Computed values

With r2SCAN+rVV10, we obtain for thorium(IV) oxide (P4_2/mnm, tetragonal) an atomic volume of 17.1 Å³ per atom. In experiments on ThO2 (Fm-3m), the volume is 14.63 Å³/atom (diffraction).

Calculations on Zr5Zn2Al (I4/mmm, tetragonal) with DFT-PBEsol yield an elastic stiffness coefficient c33 of 130.3 GPa, an elastic stiffness coefficient c44 of 74.93 GPa, a Poisson's ratio from the Hill-averaged bulk and shear moduli of 0.326, a vL (polycrystal) of 4.973 km/s, a transverse acoustic velocity vT in polycrystalline form of 2.529 km/s and a Debye temperature derived from elastic moduli of 315.8 K.

With r2SCAN+rVV10, we obtain for amorphous Hf53Si24Al23 oxide (remark: a learned potential made the glass; this method failed its lab check; its conductivities tend to be low) a thermal conductivity (Allen-Feldman, 300 K) of 0.731 W/(m·K) and a thermal diffusivity D at T = 300 K of 0.315 mm²/s.

Calculations on Ti5Si3C (P6_3/mcm, hexagonal) with DFT (r2SCAN) yield an average net Bader charge per Ti atom of 1.33 e, an average net Bader charge per Si atom of -1.63 e and an average net Bader charge per C atom of -1.77 e.

With LAK, we obtain for ScBiIn2O6 (P-6m2) (remark: doubtful: it includes the strain energy of another functional's geometry) a heat of formation of -2.19 eV/atom.

Calculations on Sc2Pt2Al (C2/c, monoclinic) with DFT (r2SCAN) yield a density of states at the Fermi energy of 0.57 per eV per atom.

With DFT (r2SCAN), we obtain for bismuth orthoniobate (Cmcm, orthorhombic) (remark: doubtful) a hole effective mass (harmonic mean over directions) of 2.772 mₑ.

With r2SCAN+rVV10 with HSE06 band edges, we obtain for NbRu(101) on BaMg2Sb2(10-11) (remark: this method failed a lab check: a barrier's change between two metals on one substrate) an electron barrier height of 0.19 eV and a hole barrier height of 0.98 eV.

With DFT (r2SCAN), we obtain for YbAl3AmO7 (Cmm2) an atomic volume of 12.8 Å³ per atom.

With r2SCAN with HSE06 band edges, we obtain for a Si atom occupying a N lattice site (SiN) in zinc-blende aluminium nitride (defect formation energy minimized over growth conditions) (remark: further charges may be stable) an E_form (EF at midgap) of 5.81 eV.

Calculations on ZnGe(PO4)2 (C2/m, monoclinic) (temperature: 300 K) with DFT (r2SCAN) yield a κL along a in a single 100 nm grain of 3.0 W/(m·K), a lattice contribution to the thermal conductivity along b within one grain of size 100 nm of 4.3 W/(m·K) and an intragranular κ_lat along the c axis (grain size 100 nm) of 2.1 W/(m·K).

Calculations on the lithium scandium tetrafluoride(114) surface (I4_1/a, tetragonal) with DFT (r2SCAN) yield a surface energy γ of 0.58 J m⁻².

Calculations on Nd2Cu2O5 (Pbam, orthorhombic) with r2SCAN+U yield a largest sphere-integrated spin magnetic moment (4f moments omitted) of 0.60 μB and a total energy of the lowest non-AM ordering minus that of the lowest AM ordering of -118 meV per magnetic atom.

With DFT (r2SCAN), we obtain for the MgNi3B2(11-20) surface (P6_422, hexagonal) (spin polarisation off) a work function φ of 4.43 eV.

With DFT (r2SCAN), we obtain for the BaGe2F6(110) surface (C2/c, monoclinic) (F termination above Ba) an average surface stress (fxx + fyy)/2 (positive in tension) of 0.1 N/m.

Calculations on AuCuPdSn (Ama2, orthorhombic) with DFT-PBEsol yield an atomic volume of 16.0 Å³ per atom.